First-principles data

BaSrAsI (R3m), gap: G0W0, wavelength: 450, thickness: 500 by r2SCAN with independent particles and G0W0's gap, where absorption reaches 1 per μm (remark: by direct transitions alone, 0.06 eV above the indirect gap) => photon energy at which the absorption coefficient reaches 1 μm⁻¹ 2.65 eV
c-boron arsenide, (001)-plane biaxial strain: +1.5% by GW (G0W0 from PBE) => theoretical smallest valence-to-conduction band gap at the same k-point 3.817 eV [experiment: unstrained BAs (zinc blende, F-43m): smallest direct gap = 4.12 eV (300 K, spectroscopic ellipsometry)]
trigonal Be₂CaAs₂ (#164) by DFT-PBE => heat of formation -0.6 eV/atom
Ca3SbH(BH4)2 (P21), no spin by DFT (r2SCAN) => ρ 2.28 g cm⁻³, cohesive energy of the solid 3.36 eV/atom
orthorhombic Cr₂VO₆H₃ (#31) by r2SCAN+U+rVV10 => maximum atomic magnetic moment μ_max 2.41 μB, saturation magnetisation μ_0M_s 0.00 T, lowest energy among non-FM spin configurations, referenced to FM -8 meV per magnetic atom
rhombohedral Gd₄KO₂N₃ (#166) by the Hubbard-I limit (on PBEsol, with multiplets scaled to measurement) => valence state of the f-block ion (Hubbard-I limit) 3, valence-band-to-f charge-transfer energy in the Hubbard-I approximation 7.2 eV
2H-silver gallium oxide by DFT (r2SCAN) (remark: doubtful) => hole eff. mass (directional harmonic avg.) 1.318 mₑ
LiYbAs (P63/mmc) by DFT-PBE => total magnetic moment per atom 0.0 μB per atom
hexagonal Os₃Nb (#194) by DFT (r2SCAN) => ρ 18.49 g cm⁻³, E_hull (compound itself excluded from the hull) 65 meV atom⁻¹, cohesive energy of the solid 7.78 eV/atom, total density of states (TDOS) at EF 1.14 per eV per atom
VO2 (Fd-3m) by DFT-PBE => maximum atomic magnetic moment μ_max 0.74 μB, saturation magnetisation μ_0M_s 0.17 T, unsigned degree of spin polarisation at EF 84 %, lowest energy among non-FM spin configurations, referenced to FM 10 meV per magnetic atom
Sr3Cr2O8 (C2) by r2SCAN+U => total magnetic moment per atom 0.2 μB per atom [experiment: Sr3Cr2O8 (monoclinic, orbitally ordered, C2/c): saturation moment per atom = 0.1515 μB (single crystal, in a saturating field, 1.5 K, pulsed high-field magnetisation)]
YNbO4 (P4/nbm) by a learned potential, on a structure that the potential relaxed and DFT didn't => mean atomic volume of the structure optimised with a machine-learned potential and not with DFT 11.96 A^3/atom, MLIP formation energy (MLIP-relaxed structure, no DFT relaxation) -3.473 eV/atom, ML-potential decomposition energy (negative if stable, structure relaxed by the potential and not by DFT) 21 meV atom⁻¹ [experiment: YNbO4 (C2/c): volume = 12.22 Å³/atom (diffraction)]